| Compound | Symmetry | System | experiment | Theory | Volume [Å³/atom] |
|---|---|---|---|---|---|
| monoclinic La<sub>3</sub>Pt<sub>8</sub>Sn<sub>3</sub> | C2/m | - | - | DFT (r2SCAN) | 21 |
| hexagonal Pd<sub>6</sub>AlSb<sub>2</sub> | P-62m | - | - | DFT (r2SCAN) | 16 |
| Sr3SiO5 | I4/mcm | - | Sr3SiO5 (P4/ncc): volume = 14.44 Å³/atom (diffraction) | r2SCAN0 | 14 |
| monoclinic ordered Hg<sub>0.75</sub>Mg<sub>0.25</sub>S<sub>0.25</sub>Se<sub>0.75</sub> | Pm | - | - | DFT (PBEsol) | 27 |
| cubic Sc<sub>4</sub>PSe<sub>3</sub> | Pm-3m | - | - | DFT (LDA) | 19 |
| NbV4Rh | F-43m | -1.5% uniaxial strain along [001] | - | DFT (LDA) | 13 |
| orthorhombic Tl<sub>2</sub>WO<sub>6</sub> | Pbca | - | - | DFT (r2SCAN) | 13 |
| orthorhombic Ba<sub>6</sub>Zn<sub>5</sub> | Immm | - | - | DFT (r2SCAN) | 37 |
| monoclinic ordered Mg<sub>0.4</sub>Zn<sub>0.6</sub>Se<sub>0.6</sub>S<sub>0.4</sub> | Cm | - | - | DFT (PBEsol) | 22 |
| intermetallic W4AgRhAl6 | P-3m1, #164 | - | - | DFT (PBEsol) | 14 |
| tetragonal BaPd<sub>9</sub>Ge<sub>2</sub> | I4<sub>1</sub>/amd | - | - | DFT (r2SCAN) | 17 |
| tetragonal YCoGa<sub>5</sub> | P4/mmm | - | - | DFT (PBEsol) | 17 |
| tetragonal Na<sub>5</sub>CuO<sub>2</sub>Te | P4/mmm | - | - | hybrid DFT (HSE06) | 21 |
| tetragonal ScAuGa<sub>2</sub> | P4/mmm | - | - | DFT (r2SCAN) | 17 |
| LaRuPt | Fd-3m | random-alloy phase | - | DFT (r2SCAN) | 19 |
| orthorhombic CsTlCu<sub>2</sub>Cl<sub>4</sub> | I222 | - | - | DFT (PBEsol) | 30 |
| Ca4P2O | I4/mmm | - | - | DFT (PBEsol) | 21 |
| rhombohedral CaLa<sub>2</sub>SnO<sub>6</sub> | R3 | - | - | DFT (r2SCAN) | 15 |
| cubic Pd<sub>3</sub>Hf | Pm-3m | - | Pd3Hf (P63/mmc): volume = 15.57 Å³/atom (diffraction) | LAK | 17 |
| monoclinic Zr<sub>2</sub>TiPd<sub>4</sub>As<sub>4</sub> | Pm | - | - | DFT (r2SCAN) | 18 |
| LiBa2OsO6 | Fm-3m | - | volume = 13.31 Å³/atom (diffraction) | DFT (r2SCAN) | 13 |
| Ti<sub>2</sub>AlC MAX phase | P6<sub>3</sub>/mmc | - | - | vdW-DF3-opt2 | 14 |
| Ca2Sb2O7 | Imma | - | Ca2Sb2O7 (Fd-3m): volume = 12.27 Å³/atom (diffraction) | DFT (r2SCAN) | 13 |
| hexagonal GaNbCN | P-6m2 | - | - | DFT (r2SCAN) | 11 |
| triclinic CuV<sub>2</sub>O<sub>6</sub> | P-1 | - | - | HSEsol | 12 |
| KBa3Mn6Ga2As8 | P-3m1 | - | - | DFT (r2SCAN) | 25 |
| monoclinic Pb<sub>2</sub>YNpO<sub>6</sub> | P2<sub>1</sub>/c | - | - | r2SCAN+U | 16 |
| monoclinic VP<sub>2</sub> | C2/m | - | - | DFT (r2SCAN) | 14 |
| orthorhombic Y<sub>2</sub>RhIr<sub>4</sub>B<sub>4</sub> | Fmmm | - | - | DFT (r2SCAN) | 14 |
| tetragonal Ba<sub>3</sub>Sc<sub>2</sub>O<sub>6</sub> | I4/mmm | - | - | DFT (PBEsol) | 16 |
| hexagonal TaN | P6<sub>3</sub>/mmc | at 1.5 GPa | TaN (P63/mmc) at ambient pressure: volume = 9.89 Å³/atom (diffraction) | DFT (PBEsol) | 11 |
| Cu2Au3 | C2/m | - | - | DFT (r2SCAN) | 15 |